DFT results

1. La2Y4Li5Cd [I4/mmm]: vdW-DF2 density of states within about 0.4 eV of the Fermi energy 1.234 states/eV per atom
2. CaY3Pt8 [#156], Ir_{Pt} (site 2 of 4), substitution level 1/24: OFR2 density of states within about 0.4 eV of the Fermi energy 0.634 states/eV per atom
3. ZrAuGa [P3m1], neutral Ga vacancy, 54-atom cell: DFT-PBEsol density of states within about 0.4 eV of the Fermi energy 0.457 states/eV per atom
4. Rb2MoCl4Br2 [#139]: DFT-PBEsol density of states within about 0.4 eV of the Fermi energy 0.410 states/eV per atom, spin polarization near the Fermi level 99.44 %, largest single-site spin moment (m_max) 1.427 μ_B
5. Ca4Pt3 [R-3m]: DFT-r2SCAN density of states within about 0.4 eV of the Fermi energy 0.339 states/eV per atom
6. metallic silver [#225], Ge_{Ag}, substitution level 1/27: DFT-r2SCAN (remark: doubtful) density of states within about 0.4 eV of the Fermi energy 0.263 states/eV per atom
7. Sn3Te4 [#166]: rVV10 density of states within about 0.4 eV of the Fermi energy 0.569 states/eV per atom
8. Ta4Ru2NiAl9 [P4mm], -3% biaxial strain in the (001) plane: r2SCAN+SOC density of states within about 0.4 eV of the Fermi energy 0.586 states/eV per atom, strain energy Es 17.09 meV per atom, mean in-plane stress (negative in compression) -6.331 GPa
9. CuF2 [P42/mnm]: DFT (LDA) (remark: doubtful: the run may have ended in a false, metastable or unconverged electronic or spin state) density of states within about 0.4 eV of the Fermi energy 0.874 states/eV per atom, largest single-site spin moment (m_max) 0.000 μ_B; vs experiment: CuF2 (P21/c): ordered moment = 0.75 μB (for Cu, at 1.9 K, by neutron diffraction, on a powder)
10. Ti2Pt9Ge [P4/mmm]: DFT-HSE06 (remark: doubtful: the average over energy may be far from the value at the Fermi level itself, and can even change the other way) density of states within about 0.4 eV of the Fermi energy 0.265 states/eV per atom
11. TiTa2Sb [#131]: DFT-PBEsol density of states within about 0.4 eV of the Fermi energy 1.003 states/eV per atom
12. BaMg6Ag4 [#187], [11-20], [0001] shear strain component = +2.25%: DFT-PBEsol density of states within about 0.4 eV of the Fermi energy 0.541 states/eV per atom, strain energy Es 0.489 meV per atom, stress in shear 0.346 GPa
13. D019 WCo3 [P63/mmc]: HSE12 (remark: doubtful: the cells may be in different spin or electronic states, so their differences needn't come from the stated change) density of states within about 0.4 eV of the Fermi energy 0.429 states/eV per atom, spin polarization near the Fermi level 6.78 %, largest single-site spin moment (m_max) 1.563 μ_B
14. AcRuCoO6 [#163]: DFT-r2SCAN density of states within about 0.4 eV of the Fermi energy 0.321 states/eV per atom, spin polarization near the Fermi level 92.51 %, largest single-site spin moment (m_max) 1.668 μ_B, energy difference ΔE with respect to the P312 ordered configuration -0.321 meV per atom
15. TaSe5 [Cmcm]: r2SCAN+D3(BJ)-ATM density of states within about 0.4 eV of the Fermi energy 0.332 states/eV per atom
16. Zr2WMo3 [#166]: DFT-PBEsol density of states within about 0.4 eV of the Fermi energy 0.591 states/eV per atom
17. SrCaMg4In2O2 [#123], superlattice with a 1 + 1 repeat: PBEsol+D3(BJ) density of states within about 0.4 eV of the Fermi energy 0.341 states/eV per atom
18. TaMo6Cr [#12], Cmmm configuration: r2SCAN+rVV10 density of states within about 0.4 eV of the Fermi energy 0.545 states/eV per atom
19. TaMoS2Se2 [#156]: DFT (LDA) density of states within about 0.4 eV of the Fermi energy 0.359 states/eV per atom
20. 2H Cu3Al martensite: vdW-DF3-opt1 density of states within about 0.4 eV of the Fermi energy 0.306 states/eV per atom
21. BiInSb2Te6 [#5], C2-type order, 58% pairs of dissimilar atoms: DFT-PBEsol density of states within about 0.4 eV of the Fermi energy 0.455 states/eV per atom, energy difference ΔE with respect to the Imm2 arrangement having 67% dissimilar-atom pairs 0.430 meV per atom
22. TaW4Mo [P-3m1], neutral W vacancy (next to 3 Ta and 5 W), 36-atom cell: DFT-PBEsol density of states within about 0.4 eV of the Fermi energy 0.488 states/eV per atom
23. Ge5Se7 [C2/m], +1% uniaxial strain along [100]: DFT (LDA) (remark: doubtful) density of states within about 0.4 eV of the Fermi energy 0.326 states/eV per atom
24. V2Cl3Br3 [#189], Ti_{V}, with 25% titanium: SCAN+rVV10 density of states within about 0.4 eV of the Fermi energy 0.376 states/eV per atom, spin polarization near the Fermi level 98.51 %, total magnetization of the cell 7 μ_B, largest single-site spin moment (m_max) 2.136 μ_B